DFT results

Na2Ir(OH)6 [P-1]; r2SCAN+rVV10; Neel temperature: 3.4 K; mean field temperature: 5.4 K; Curie Weiss temperature: -4.1 K; magnon bandwidth: 3.3 meV; fastest magnon speed: 1.8 km/s; slowest magnon speed: 0.36 km/s
CuTlPO4 [C2/c]; r2SCAN+U; Neel temperature: 17 K; mean field temperature: 86 K; Curie Weiss temperature: -81 K; magnon bandwidth: 46 meV; fastest magnon speed: 23 km/s
NiNaH3 [Pm-3m]; r²SCAN (remark: The state that began with all its spins parallel has lost its moments, and lies 53 meV per spin above this order in r2SCAN, which is far less than parallel spins do in the model. So its spins don't follow the model, and none of these values can be relied on); Neel temperature: 792 K; mean field temperature: 1050 K; Curie Weiss temperature: -1080 K; magnon bandwidth: 630 meV; fastest magnon speed: 210 km/s
IrMnLi4O6 [C2]; r2SCAN+U; Neel temperature: 52 K; mean field temperature: 107 K; Curie Weiss temperature: -6.0 K; magnon bandwidth: 61 meV; fastest magnon speed: 5.4 km/s; slowest magnon speed: 2.3 km/s
CoNa4O3 [Cc]; r2SCAN+U; Neel temperature: 5.6 K; mean field temperature: 17 K; Curie Weiss temperature: -5.4 K; magnon bandwidth: 4.3 meV; fastest magnon speed: 1.3 km/s; slowest magnon speed: 0.27 km/s
Na3FeO4 (sodium ferrate(V)) [P2/c]; r²SCAN; Neel temperature: 40 K; Curie Weiss temperature: -168 K; fastest magnon speed: 7.7 km/s; slowest magnon speed: 2.2 km/s
TcSrO3 [Imma]; r²SCAN; Neel temperature: 814 K; mean field temperature: 1080 K; Curie Weiss temperature: -968 K; magnon bandwidth: 225 meV; fastest magnon speed: 81 km/s; vs expt.: TcSrO3 (perovskite): Néel temperature 1023 K
Cr2Sr2O5N [P4/mmm]; r²SCAN; Neel temperature: 88 K; mean field temperature: 641 K; Curie Weiss temperature: 390 K; magnon bandwidth: 533 meV; fastest magnon speed: 50 km/s; slowest magnon speed: 34 km/s
CdCl2-type nickel chloride [R-3m]; r2SCAN+U+rVV10; Neel temperature: 40 K; mean field temperature: 73 K; Curie Weiss temperature: 64 K; magnon bandwidth: 31 meV; fastest magnon speed: 1.1 km/s; vs expt.: Néel temperature 52 K (heat capacity maximum), Curie-Weiss temperature 71 K (fit below 510 K)
Ni2MgRb3F9 [P-3m1]; r2SCAN+U; Neel temperature: 52 K; mean field temperature: 117 K; Curie Weiss temperature: -123 K; magnon bandwidth: 30 meV; fastest magnon speed: 11 km/s; slowest magnon speed: 3.0 km/s
AgNiS2O8 [C2/m]; r2SCAN+U; Neel temperature: 51 K; mean field temperature: 95 K; Curie Weiss temperature: -130 K; magnon bandwidth: 80 meV; fastest magnon speed: 18 km/s
InMnBa2S5 [Cmc21]; r2SCAN+rVV10; Neel temperature: 99 K; mean field temperature: 297 K; Curie Weiss temperature: -169 K; magnon bandwidth: 41 meV; fastest magnon speed: 21 km/s
CoZnGe2O6 [P-1]; r2SCAN+U; Neel temperature: 13 K; mean field temperature: 24 K; Curie Weiss temperature: 10 K; magnon bandwidth: 7.1 meV; fastest magnon speed: 0.96 km/s; slowest magnon speed: 0.58 km/s
Cr3P4O14 [P-1]; r2SCAN+U; Neel temperature: 13 K; mean field temperature: 29 K; Curie Weiss temperature: 20 K; magnon bandwidth: 8.1 meV; fastest magnon speed: 0.62 km/s; slowest magnon speed: 0.33 km/s
CrZrMg [P4/nmm]; r²SCAN (remark: The state that began with all its spins parallel has lost its moments, and lies 290 meV per spin above this order in r2SCAN, which is far less than parallel spins do in the model. So its spins don't follow the model, and none of these values can be relied on); Neel temperature: 1200 K; mean field temperature: 3040 K; Curie Weiss temperature: -2430 K; magnon bandwidth: 819 meV
CoAgF4 [P21/c]; r2SCAN+U; Neel temperature: 123 K; mean field temperature: 200 K; Curie Weiss temperature: -200 K; magnon bandwidth: 26 meV; fastest magnon speed: 10 km/s; slowest magnon speed: 4.9 km/s
ZnAlMoO4 [Cmcm]; r²SCAN; Neel temperature: 124 K; mean field temperature: 691 K; Curie Weiss temperature: -593 K
CoLa2RaS5 [I4/mcm]; r²SCAN; Neel temperature: 30 K; mean field temperature: 42 K; Curie Weiss temperature: -42 K; magnon bandwidth: 7.2 meV; fastest magnon speed: 4.8 km/s; slowest magnon speed: 3.4 km/s
MoF3 [Pm-3m]; r2SCAN+U; Neel temperature: 256 K; mean field temperature: 355 K; Curie Weiss temperature: -362 K; magnon bandwidth: 61 meV; fastest magnon speed: 22 km/s; vs expt.: MoF3 (R-3c): Néel temperature 185 K
WMnZnO6 [P42nm]; r2SCAN+U; Neel temperature: 37 K; mean field temperature: 48 K; Curie Weiss temperature: 8.6 K; magnon bandwidth: 11 meV; fastest magnon speed: 2.5 km/s
MoScSr2O6 [C2/m]; r2SCAN+U; Neel temperature: 35 K; mean field temperature: 73 K; Curie Weiss temperature: -67 K; magnon bandwidth: 39 meV; fastest magnon speed: 25 km/s; slowest magnon speed: 2.7 km/s
FeSr2O3Cl [P4/nmm]; r²SCAN; Neel temperature: 349 K; mean field temperature: 781 K; Curie Weiss temperature: -731 K; magnon bandwidth: 87 meV; fastest magnon speed: 37 km/s; vs expt.: Néel temperature 311 K (roughly, by Mössbauer spectroscopy, on a powder)
Ni2V2O7 [C2/m]; r2SCAN+U; Neel temperature: 7.0 K; mean field temperature: 13 K; Curie Weiss temperature: 2.5 K; magnon bandwidth: 5.6 meV; fastest magnon speed: 1.0 km/s; slowest magnon speed: 0.46 km/s
Ra2CuHgO4 [P4/mmm]; r²SCAN; Neel temperature: 155 K; mean field temperature: 346 K; Curie Weiss temperature: -313 K; magnon bandwidth: 498 meV; fastest magnon speed: 130 km/s